Computed values

ZrCuSiAs-type LaMnAsO [P4/nmm], at 4 GPa by optB88-vdW+U → largest local spin magnetic moment μ_spin 4.205 μB [experiment: LaMnAsO (ZrCuSiAs type, P4/nmm) at ambient pressure: ordered moment 3.34 μB (for Mn, G-type antiferromagnetic, approximate value)]
CsLuS2 [P63/mmc] by r2SCAN+rVV10 → D_calc 5.67 g cm⁻³, ΔE vs. competing phases -88 meV per atom, cohesive energy 5.00 eV per atom
calcia (CaO) [P63/mmc], temperature: 300, bands: hse06, doping: 19 by Boltzmann transport at a constant relaxation time (r2SCAN's bands fitted to HSE06's, with spin-orbit coupling) → n-type Seebeck coefficient S (10¹⁹ cm⁻³, 300 K, CRTA) -350 μV K⁻¹, m*_cond (10¹⁹ electrons/cm³, 300 K) 0.64 m_0, electron Fermi-surface complexity factor (carrier density 10¹⁹ cm⁻³, T = 300 K) 3.7, peak thermoelectric power factor (PF) for electrons at room temperature with a constant relaxation time of 10 fs 11.9 μW/(cm K²), best-axis power factor S²σ at optimal electron doping at room temperature for a relaxation time of 10 fs 13.3 μW/(cm K²), n-type power factor anisotropy at room temperature (best-axis peak over worst-axis value at the same doping) 1.2
Bi2S3 [R-3m] by HSE → theoretical energy band gap 1.3 eV [experiment: Bi2S3 (Pnma): band gap 1.3 eV (298 K)]
PbGeTeO6 [P312] by r2SCAN+rVV10 → ΔE_f -1.5 eV per atom
KLiSiF6 [P-31c] by HSE → theoretical E_g (direct) 9.94 eV
Na3Si5B3O16 [P63] by DD-r2SCANH → DD-r2SCANH minimum direct gap minus fundamental gap 0.08 eV
L12 Pt3Sn by r²SCAN → D_calc 17.92 g cm⁻³, ΔE vs. competing phases -48 meV per atom, cohesive energy 5.47 eV per atom, Fermi-level density of states 0.30 per eV per atom
1T-HfTe2 [P-3m1] by r2SCAN+D4 → magnetic moment per atom 0.0 μ_B/atom
La4O4SeS [C2/m] by GGA-PBEsol → ΔE_f -3.2 eV per atom
Al3PAs2 [P3m1] by GFN1-xTB (tight binding) → B_0 68 GPa
LaPd2In [P63/mmc] by GGA-PBEsol → lattice constant a 4.624 Å, lattice constant c 9.221 Å [experiment: a = 4.649, c = 9.362 Å (powder X-ray diffraction)]
LiTiO2 [Fddd] by r2SCAN+U → highest magnetic moment on any atom 0.65 μB, J_s 0.00 T, energy of the lowest non-ferromagnetic order relative to the ferromagnetic state -33 meV per magnetic atom
CuGaO3 [C2/m] by r2SCAN+rVV10 → theoretical E_g (direct) 0.85 eV
TiVB4 [R-3m] by r²SCAN → D_calc 4.67 g cm⁻³, ΔE vs. competing phases 58 meV per atom, cohesive energy 6.57 eV per atom, Fermi-level density of states 0.16 per eV per atom
CeMgIrIn3 [Cmcm] by r²SCAN → D_calc 8.27 g cm⁻³, ΔE vs. competing phases 47 meV per atom, cohesive energy 3.82 eV per atom, Fermi-level density of states 0.46 per eV per atom